DFT results

Formula	Space group	measured	Functional	Result
NbO16Rh3Sr8	I-42m	-	r2SCAN meta-GGA	energy above hull 2 meV/atom; cohesive energy 5.45 eV/atom; states at Fermi level 0.23 per eV per atom; unenhanced Sommerfeld coefficient 14.8 mJ/(mol K²); density 5.80 g/cm³
InMg3Te4	I-42m	-	r2SCAN+rVV10	energy above hull 115 meV/atom; cohesive energy 3.03 eV/atom; states at Fermi level 0.43 per eV per atom; unenhanced Sommerfeld coefficient 8.08 mJ/(mol K²); density 4.12 g/cm³; formation energy with spin-orbit coupling -0.758 eV/atom
IrMg8Sn2	Immm	-	r2SCAN meta-GGA	energy above hull 52 meV/atom; cohesive energy 2.71 eV/atom; states at Fermi level 0.29 per eV per atom; unenhanced Sommerfeld coefficient 7.6 mJ/(mol K²); density 4.46 g/cm³; formation energy with spin-orbit coupling -0.220 eV/atom
Y2Rh2Al	Immm	-	r2SCAN meta-GGA	energy above hull 0.0 meV/atom; cohesive energy 5.49 eV/atom; states at Fermi level 0.50 per eV per atom; unenhanced Sommerfeld coefficient 5.90 mJ/(mol K²); density 6.79 g/cm³
NaHg2	P6/mmm	density = 9.96 g/cm³ (modified AlB2 type, X-ray density from lattice parameters), formation enthalpy = -75 kJ/mol (at room temperature)	r2SCAN meta-GGA	energy above hull 0.0 meV/atom; cohesive energy 0.94 eV/atom; states at Fermi level 0.32 per eV per atom; unenhanced Sommerfeld coefficient 2.28 mJ/(mol K²); density 9.67 g/cm³; formation energy with spin-orbit coupling -0.296 eV/atom
Mg3RhBi	Pm	-	r2SCAN meta-GGA	energy above hull 136 meV/atom; cohesive energy 2.82 eV/atom; states at Fermi level 0.32 per eV per atom; unenhanced Sommerfeld coefficient 3.80 mJ/(mol K²); density 6.01 g/cm³; formation energy with spin-orbit coupling -0.232 eV/atom
InPd3	Pmmn	-	r2SCAN meta-GGA	energy above hull 14 meV/atom; cohesive energy 4.16 eV/atom; states at Fermi level 0.33 per eV per atom; unenhanced Sommerfeld coefficient 3.16 mJ/(mol K²); density 11.27 g/cm³
Mg5Pd3	P-62m	-	r2SCAN meta-GGA	energy above hull 40 meV/atom; cohesive energy 3.14 eV/atom; states at Fermi level 0.34 per eV per atom; unenhanced Sommerfeld coefficient 6.40 mJ/(mol K²); density 5.33 g/cm³
AsBi2Se	P2/c	-	r2SCAN+rVV10	energy above hull 100 meV/atom; cohesive energy 2.82 eV/atom; states at Fermi level 0.43 per eV per atom; unenhanced Sommerfeld coefficient 4.00 mJ/(mol K²); density 8.68 g/cm³; formation energy with spin-orbit coupling -0.073 eV/atom
As4HfNi2Pd2Zr2	Pm	-	r2SCAN meta-GGA	energy above hull 13 meV/atom; cohesive energy 5.13 eV/atom; states at Fermi level 0.13 per eV per atom; unenhanced Sommerfeld coefficient 3.3 mJ/(mol K²); density 8.74 g/cm³; formation energy with spin-orbit coupling -0.877 eV/atom
GaO9Sr3Ti2	P-3m1	-	r2SCAN meta-GGA	energy above hull 42 meV/atom; cohesive energy 5.92 eV/atom; states at Fermi level 0.29 per eV per atom; unenhanced Sommerfeld coefficient 10.2 mJ/(mol K²); density 5.31 g/cm³
N5UZr4	I4/m	-	r2SCAN meta-GGA	energy above hull 27 meV/atom; cohesive energy 7.08 eV/atom; states at Fermi level 0.39 per eV per atom; unenhanced Sommerfeld coefficient 9.2 mJ/(mol K²); density 8.93 g/cm³
CeRb2S4Th	P2/m	-	r2SCAN+rVV10	energy above hull 36 meV/atom; cohesive energy 5.10 eV/atom; states at Fermi level 0.62 per eV per atom; unenhanced Sommerfeld coefficient 11.76 mJ/(mol K²); density 4.82 g/cm³; formation energy with spin-orbit coupling -2.018 eV/atom
WCr22C6	Fm-3m	-	r2SCAN meta-GGA	energy above hull 137 meV/atom; cohesive energy 4.37 eV/atom; states at Fermi level 0.59 per eV per atom; unenhanced Sommerfeld coefficient 40.6 mJ/(mol K²); density 7.54 g/cm³; formation energy with spin-orbit coupling 0.123 eV/atom
Ti2NbBi	P4/mmm	-	r2SCAN meta-GGA	energy above hull 19 meV/atom; cohesive energy 4.69 eV/atom; states at Fermi level 0.74 per eV per atom; unenhanced Sommerfeld coefficient 7.00 mJ/(mol K²); density 8.72 g/cm³; formation energy with spin-orbit coupling -0.141 eV/atom
MoTaW4	P2_1/m	-	r2SCAN meta-GGA	energy above hull 2 meV/atom; cohesive energy 7.66 eV/atom; states at Fermi level 0.35 per eV per atom; unenhanced Sommerfeld coefficient 4.98 mJ/(mol K²); density 17.35 g/cm³; formation energy with spin-orbit coupling -0.082 eV/atom
Pd3Pt2Y	R-3m	-	r2SCAN meta-GGA	energy above hull 57 meV/atom; cohesive energy 5.25 eV/atom; states at Fermi level 0.60 per eV per atom; unenhanced Sommerfeld coefficient 8.52 mJ/(mol K²); density 13.44 g/cm³; formation energy with spin-orbit coupling -0.608 eV/atom
Cu2RhF6	Pnnm	-	r2SCAN+U	energy above hull 106 meV/atom; states at Fermi level 0.38 per eV per atom; unenhanced Sommerfeld coefficient 8.19 mJ/(mol K²); density 4.95 g/cm³
Y5RuZn4	P4/mmm	-	r2SCAN meta-GGA	energy above hull 14 meV/atom; cohesive energy 3.67 eV/atom; states at Fermi level 0.78 per eV per atom; unenhanced Sommerfeld coefficient 18.3 mJ/(mol K²); density 6.08 g/cm³
Sr2Ir3Sn	R-3m	-	r2SCAN meta-GGA	energy above hull 110 meV/atom; cohesive energy 5.08 eV/atom; states at Fermi level 0.61 per eV per atom; unenhanced Sommerfeld coefficient 8.58 mJ/(mol K²); density 11.77 g/cm³; formation energy with spin-orbit coupling -0.365 eV/atom
Ge2MnRuSr	I-4m2	-	r2SCAN meta-GGA	energy above hull 33 meV/atom; cohesive energy 4.32 eV/atom; states at Fermi level 0.39 per eV per atom; unenhanced Sommerfeld coefficient 4.65 mJ/(mol K²); density 6.70 g/cm³
Ag6LaMg6	Immm	-	r2SCAN meta-GGA	energy above hull 48 meV/atom; cohesive energy 2.60 eV/atom; states at Fermi level 0.52 per eV per atom; unenhanced Sommerfeld coefficient 16.0 mJ/(mol K²); density 5.82 g/cm³
CFeMn2	P2_1/c	-	r2SCAN meta-GGA	energy above hull 121 meV/atom; cohesive energy 4.62 eV/atom; states at Fermi level 0.49 per eV per atom; unenhanced Sommerfeld coefficient 4.64 mJ/(mol K²); density 7.16 g/cm³
Al3B4CdO12	R32	-	r2SCAN meta-GGA	energy above hull 34 meV/atom; cohesive energy 6.19 eV/atom; states at Fermi level 0.13 per eV per atom; unenhanced Sommerfeld coefficient 6.0 mJ/(mol K²); density 3.95 g/cm³